First-principles data

Q: What does Hartree-Fock give for tetragonal Mn2La2O3Te2 in I4/mmm, tetragonal (-2.4% biaxial strain in the (100) plane) (remark: doubtful: the result may have an error that comes from the set-up or the analysis)?
A: The maximum spin magnetic moment on a single atom is 4.608 μ_B.

Task: estimate the r2SCAN+rVV10 result for orthorhombic CaSr2Se3 in Immm, orthorhombic (at 300 K).
Answer: median phonon mean free path for heat conduction 34 nm, median group speed of heat-conducting phonon modes 2.2 km s⁻¹ and median τ_ph (heat carriers) 15 ps

Task: estimate the r2SCAN+U+rVV10 result for monoclinic FeYKCl6 in C2, monoclinic.
Answer: formation energy per atom -2.07 eV per atom

Task: estimate the the study of a defect (r2SCAN, against HSE06's band edges) result for a Mn interstitial (Mn_i) in monoclinic Zn3TeS2 in Cc, monoclinic.
Answer: defect formation enthalpy at mid-gap E_F under the growth conditions most favourable to the defect 1.83 eV and interstitial E_f at E_F = E_g/2 (elemental chemical potential) 1.52 eV

Task: estimate the r2SCAN+rVV10 result for monoclinic YAgLi2Br6 in C2, monoclinic.
Answer: Ag 4d orbital occupancy per atom 9.9, occupied Ag 4d band centre relative to the VBM -1.88 eV, Y 4d orbital occupancy per atom 1.7, Br 4p orbital occupancy per atom 5.5 and occupied Br 4p band centre relative to the VBM -2.02 eV

Task: estimate the r2SCAN with HSE06 band edges result for a N substitutional on Se (N_Se) in orthorhombic Ga5P3Se3 in Pmm2, orthorhombic (site 2h at 0.5 0.34 0.73, in the growth that favours it most) (remark: further charges may be stable).
Answer: defect formation energy E^f for a mid-gap Fermi level 1.62 eV

Task: estimate the r2SCAN+rVV10 result for rhombohedral ordered SrSe0.75S0.25 in R-3m, rhombohedral (at 600 K).
Answer: median phonon mean free path for heat conduction 15 nm, median group speed of heat-conducting phonon modes 2.2 km s⁻¹ and median τ_ph (heat carriers) 7.1 ps

Task: estimate the DFT-r2SCAN result for a (112)-oriented surface of tetragonal Ag2NdSi2 in I4/mmm, tetragonal.
Answer: specific surface energy 1.18 J/m^2

Task: estimate the r2SCAN+U result for monoclinic Li2NiC2O6 in P21/c, monoclinic.
Answer: m_h* (∥ b) 2.7 mₑ, m* of holes at 7° from the c-axis 9.8 mₑ and hole mass 7° off the bc-plane normal 30 mₑ

Task: estimate the DFT (LDA) result for TaMo2 in Fd-3m (on the lattice of TaV2).
Answer: density of electronic states g(E) within roughly 0.2 eV on either side of the Fermi level 1.150 states/eV per atom

Q: What does DFT-PBEsol give for a neutral Ga vacancy (site 1 of 2) in In3Ga2Al3N8 in Cmm2 (32-atom cell, from the pure elements) (remark: doubtful: the cell, or its vacuum, may be too small for this result)?
A: The energy of formation is 6.01 eV.

Q: What does r2SCAN+rVV10 give for Pt2GaSe3 in P-3m1?
A: The density of electronic states at ε_F is 0.21 per eV per atom.

Task: estimate the r2SCAN with HSE06 band edges result for Li on Mg's site in Mg2AsN3 in Cmc21 (remark: further charges may be stable).
Answer: acceptor ionization energy (-/0) 1.03 eV and acceptor level (-/0) below E_c 3.07 eV

Q: What does WC give for Ti3ZrC4 in P-6m2?
A: The density of electronic states g(E) within roughly 0.2 eV on either side of the Fermi level is 0.143 states/eV per atom.

Task: estimate the DFT-r2SCAN result for Mn2WSi in P4/mmm.
Answer: C11 488 GPa, C12 201 GPa, C13 182 GPa, C33 518 GPa, C44 166 GPa and C66 173 GPa

Task: estimate the DFT-r2SCAN result for V5Se2S6 in C2/m.
Answer: n-type DOS effective mass 2.6 mₑ, effective density of states in the conduction band at room temperature 1.1e+20 per cm³, CB1–CB2 separation within the CBM spin channel 0.02 eV, opposite-spin CB edge relative to the overall CB minimum 0.16 eV, effective mass (holes) 1.8 mₑ and hole DOS mass m_dh 2.7 mₑ

Q: What does DFT-r2SCAN give for orthorhombic InSr2Ba in Immm, orthorhombic?
A: The L* value is 76, the CIELAB red-green coordinate a* is 1, the CIELAB b* (+ yellow, − blue) is 7 and the CIELAB chroma C* is 8.

Task: estimate the DFT-r2SCAN result for trigonal Tl3As2F9 in P-3m1, trigonal.
Answer: ab-plane hole mass 0.89 mₑ and hole mass parallel to the c-axis 3.3 mₑ

Task: estimate the DFT-r2SCAN result for tetragonal SnPd4Ba2As3 in P-4m2, tetragonal.
Answer: average net Bader charge per Ba atom 1.29 e, average net Bader charge per Pd atom -0.42 e, average net Bader charge per Sn atom 0.37 e and average net Bader charge per As atom -0.42 e

Task: estimate the r2SCAN+rVV10 result for rhombohedral Pu3CaBr8 in R-3m, rhombohedral.
Answer: formation energy per atom -1.89 eV per atom

Task: estimate the r2SCAN+rVV10 result for monoclinic MgLiRbBr4 in P21/m, monoclinic.
Answer: energy separation between the two highest valence bands 0.20 eV

Task: estimate the r2SCAN+rVV10 with HSE06 band edges result for a missing S atom (V_S) in rhombohedral Sb2Te2S in R-3m, rhombohedral (in the growth that favours it most).
Answer: defect formation energy E^f for a mid-gap Fermi level 0.92 eV

Q: What does DFT-r2SCAN give for hexagonal AlZnGd3S7 in P63, hexagonal (at 300 K)?
A: The cubic anharmonic force as a percentage of the harmonic force at classical thermal displacements is 18, the percentage contribution of four-phonon processes to the scattering of heat-carrying phonons is 8 and the tunnelling contribution as a percentage of thermal conductivity is 15.

Q: What does r2SCAN+rVV10 give for orthorhombic BiMgBa2As in Cmc21, orthorhombic?
A: The C44 is 13.2 GPa, the C55 is 29.1 GPa and the C66 is 27.1 GPa.

Task: estimate the r2SCAN+SOC result for a neutral La vacancy (8-fold site) in La3InSn3 in P-1 (28-atom cell, from the pure elements) (remark: doubtful: it includes the strain energy of another functional's geometry).
Answer: energy of formation 2.91 eV

Q: What does DFT-r2SCAN give for tetragonal Ir4ScLa2Sb3 in P-4m2, tetragonal?
A: The L* value is 72, the CIELAB red-green coordinate a* is -2, the CIELAB b* (+ yellow, − blue) is -3 and the CIELAB chroma C* is 3.

Task: estimate the DFT-r2SCAN result for cubic spinel zinc germanate.
Answer: bulk modulus B 195 GPa
When Zn2GeO4 (R-3) is measured, the bulk modulus is 117.8 GPa (powder, 295 K, synchrotron X-ray diffraction in a diamond anvil cell).

Q: What does r2SCAN+rVV10 with HSE06 band edges give for the cubic TiNiSn(110)/cubic NaBr(110) heterojunction, coincidence cell 2?
A: The hole barrier from the film into the substrate is 3.95 eV and the electron barrier from the substrate into the film is -0.795 eV.

Task: estimate the DFT-r2SCAN result for rhombohedral Ti4PbS8 in R-3m, rhombohedral.
Answer: magnetization 0.037 T and DOS spin polarization at E_F 13 %

Task: estimate the DFT-r2SCAN result for orthorhombic VHf2TiO8 in C222, orthorhombic (-2% biaxial strain in the (100) plane).
Answer: net magnetization 0.08 μB/atom

Task: estimate the DFT-HSE06 result for Ca4Sb2S in I-42d.
Answer: calculated band gap 1.76 eV

Task: estimate the DFT-HSE06 result for monoclinic ordered Rb0.25Li0.75O in C2/m, monoclinic.
Answer: calculated lowest direct bandgap 3.89 eV and calculated E_g (with SOC) 3.89 eV